DFT results

Task: estimate the PBEsol ΔSCF, scaled to measurement result for Li16BaLa7Al7SiO32 (space group I-4).
Answer: estimated E_abs (Ce³⁺, lowest 4f→5d) 3.25 eV

Q: What does r2SCAN+U ΔSCF, scaled to measurement give for monoclinic LiSrAlN2 (space group P21/c)?
A: The estimated E_abs (Ce³⁺, lowest 4f→5d) is 2.02 eV.

Q: What does r2SCAN+U ΔSCF, scaled to measurement give for monoclinic Li2Ba2SrCaSi2N6 (space group C2/c)?
A: The estimated E_abs (Ce³⁺, lowest 4f→5d) is 1.49 eV.

Q: What does r2SCAN+U ΔSCF, scaled to measurement give for monoclinic Li4Sr4Ga3AlN8 (space group Pm)?
A: The estimated E_abs (Ce³⁺, lowest 4f→5d) is 2.29 eV.

Q: What does PBEsol ΔSCF, scaled to measurement give for monoclinic Y2O2(SO4) (space group C2/c)?
A: The estimated E_abs (Ce³⁺, lowest 4f→5d) is 3.83 eV.

Task: estimate the PBEsol ΔSCF, scaled to measurement result for Y2Si3O3N4 melilite.
Answer: estimated E_abs (Ce³⁺, lowest 4f→5d) 2.84 eV

Q: What does r2SCAN+U ΔSCF, scaled to measurement give for trigonal Ca2SF2 (space group P-3m1)?
A: The estimated E_abs (Ce³⁺, lowest 4f→5d) is 3.24 eV.

Task: estimate the r2SCAN+U ΔSCF, scaled to measurement result for tetragonal Ba3Sc2O5Cl2 (space group I4/mmm).
Answer: estimated E_abs (Ce³⁺, lowest 4f→5d) 3.49 eV